DFT results

Calculations on a 2D slab of Ge2MoSiO6 with rVV10 yield a largest spin moment on one atom of 1.671 μB. With r²SCAN+rVV10, we obtain for YCrS3 [Pnma, no. 62] a volume of 18.8 Å³ per atom. Calculations on spinel Y2CdS4 [Fd-3m] (+0.5% biaxial strain in the (001) plane) with r2SCAN meta-GGA yield a hole mass (harmonic mean over directions) of 0.657 m_e, an energy relative to the unstrained cell of 0.302 meV/atom and a mean in-plane stress, positive in tension of 0.382 GPa. Calculations on fluorite-type AuIn2 ((111) plane strained biaxially by +2%) with PET-MAD-S 1.6 (machine-learned potential) yield a lowest optical phonon at the zone centre (negative if imaginary) of 102.3 cm⁻¹. Calculations on FeSi4P4 [P1, no. 1] with HSE06 hybrid DFT yield a theoretical least direct gap of 2.08 eV. Experiment gives it a smallest direct gap of 1.29 eV (powder, diffuse reflectance). Calculations on Ti2Cd [I4/mmm, no. 139] (+1.6% (001) biaxial strain, out-of-plane dimension fixed) with DFT (PBEsol) yield a lowest optical phonon at the zone centre (negative if imaginary) of 103.5 cm⁻¹, a resistivity from phonons at 300 K (in the basal plane) of 44.63 μΩ cm, a resistivity from phonons at 300 K (along c) of 42.92 μΩ cm, an electron-phonon coupling constant λ of 0.460 and an electrons' mean free path at 300 K of 6.208 nm. With r²SCAN+rVV10, we obtain for Rb3TaTe5 [P63/m, no. 176] a density of 5.51 g/cm³, an energy above competing phases of 28 meV/atom, a cohesive energy of 3.44 eV/atom and a states at Fermi level of 0.44 per eV per atom. With r²SCAN+D4, we obtain for Sc3AsO6 [P-3, no. 147] (remark: without LO-TO splitting) a highest zone-center phonon frequency of 780 cm⁻¹.